DFT results

## Zn$_3$(AsO$_4$)$_2$ (trizinc diarsenate) (space group P2$_1$/c), T/K = 300
r2SCAN meta-GGA results
cubic forces at classical thermal displacements percent of harmonic: 15
four phonon percent of heat carrying phonons scattering: 21
tunnelling percent of conductivity: 36

## double perovskite Sr$_2$InNbO$_6$ (space group P2$_1$/c), p-type carriers
HSE06 + spin-orbit coupling results
Seebeck coefficient at 300 K (doping 1e+18 per cm³): 746 μV/K
Seebeck coefficient at 300 K (doping 1e+19 per cm³): 548 μV/K
Seebeck coefficient at 300 K (doping 1e+20 per cm³): 351 μV/K
Seebeck coefficient at 300 K (doping 1e+21 per cm³): 166 μV/K

## BaMg$_6$Sn$_4$ (space group P$\bar{6}$m2)
r2SCAN meta-GGA results
states at Fermi level with spin-orbit coupling: 0.23 per eV per atom

## Fe$_2$GeO$_5$ (space group Cmcm), (001) face, 14.2 Å thick film
HSE06 hybrid DFT results
computed band gap: 1.89 eV

## MoTe16Se7O56 (space group Cm)
HSE06+D3 results
computed band gap: 4.20 eV

## AcFeN3 (space group C2/m)
r2SCAN meta-GGA results
nearest neighbours (N–N): 1.20 Å
nearest neighbours (Fe–N): 1.70 Å
nearest neighbours (Ac–N): 2.63 Å

## C$_{18}$H$_{14}$MnN$_8$O$_4$ (space group P$\bar{1}$)
r2SCAN+rVV10 results
highest phonon frequency: 3535 cm-1
highest longitudinal phonon frequency at gamma: 3535 cm-1
mean phonon frequency: 990 cm-1
Debye temperature of the mean phonon frequency: 1900 K
widest phonon gap: 735 cm-1
zero point energy: 184.2 meV/atom

## SrBiFeTiO$_6$ (space group R3)
r2SCAN+U results
elastic constant (C15): -4.2 GPa

## Sr6AuN (space group C2/m), neutral N vacancy, supercell of 32 atoms
SOGGA results
density of states within about 0.4 eV of the Fermi level: 0.828 states/eV per atom

## Li2CuHgF6 (space group P21/c)
r2SCAN meta-GGA results
formation energy: -2.26 eV/atom

## Mg2In5Bi (space group Pbam)
r2SCAN meta-GGA results
colour CIELAB (L*): 93
colour CIELAB (a*): 0.00
colour CIELAB (b*): 0.00
colour CIELAB (C*): 0.00

## RuPt2CuAl2 (space group P-4m2)
PBEsol+DMFT results
largest lasting moment of a d shell in the paramagnet: 0.415 μB
largest instantaneous moment of a d shell: 1.644 μB

## HfNb$_2$Si$_6$ (space group C222)
MS1 results
density of states within about 0.2 eV of the Fermi level: 0.217 states/eV per atom

## OsC$_4$O$_4$Cl$_2$ (tetracarbonyldichloroosmium(II)) (space group C2/c)
r2SCAN+rVV10 results
electron mass (at 3° from a): 1.2 m_e
electron mass (at 3° from the normal to the ab plane): 3.4 m_e
electron mass (along b): 15 m_e

## thortveitite-type cadmium diarsenate
r2SCAN meta-GGA results
remark: has imaginary modes; without LO-TO splitting
highest zone-center phonon: 937 cm-1

## C13H19NO (space group Cc)
r2SCAN+rVV10 results
electrons per atom (filled shells, N 2p): 3.6
band centre from the valence band top (filled shells, N 2p): -3.22 eV

## alpha-aluminum(III) oxide (space group R$\bar{3}$c), germanium replacing aluminum paired with lanthanum replacing aluminum
PBE0 results
remark: some electrons of Ge_Al–La_Al(-3) may be the host's own; some electrons of Ge_Al(-3) may be the host's own
binding energy (positive if they attract) (Ge_Al(-3) + La_Al(0) → Ge_Al–La_Al(-3)): 0.94 eV

## CaEu2AsCl3 (space group P4/mmm)
r2SCAN+rVV10 results
electrons per atom (filled shells, Eu 5d): 1.2
band centre from the Fermi level (filled shells, Eu 5d): -4.50 eV
electrons per atom (filled shells, Eu 4f): 6.9
band centre from the Fermi level (filled shells, Eu 4f): -0.34 eV
electrons per atom (filled shells, As 4s): 1.5
band centre from the Fermi level (filled shells, As 4s): -10.64 eV

## Cu2MgO3 (space group Pmmn)
r2SCAN meta-GGA results
volume: 10.0 Å³/atom
observed: volume = 9.94 Å³/atom (diffraction)

## Na$_3$Hg$_2$F$_8$ (space group C2/m)
r2SCAN meta-GGA results
mean Bader charge (Na): 0.90 e
mean Bader charge (Hg): 1.45 e
mean Bader charge (F): -0.70 e

## Zn$_2$(BO$_3$)(OH)·H$_2$O (space group P1)
r2SCAN+rVV10 results
electron mass within layers: 0.49 m_e
electron density of states mass: 0.49 m_e
effective density of conduction states at 300 K: 8.7e+18 per cm³
distance to the next conduction band: 3.82 eV
hole mass: 2.1 m_e
hole mass within layers: 1.4 m_e

## C10H12Cl2CuO6 (space group C2/c)
r2SCAN+rVV10 results
elastic constant (C44): 7.9 GPa
elastic constant (C55): 9.4 GPa
elastic constant (C66): 1.6 GPa
elastic constant (C15): -2.4 GPa
elastic constant (C25): 2.0 GPa
elastic constant (C35): 5.7 GPa

## HfS$_3$ (hafnium trisulphide) (space group P2$_1$/m), vacant hafnium site
r2SCAN+rVV10 with HSE06 band edges results
unpaired electrons (charge -1): 1
unpaired electrons (charge -2): 0.00

## Ba$_4$SiTeI$_2$ (space group P2/m)
r2SCAN+rVV10 results
volume: 43.7 Å³/atom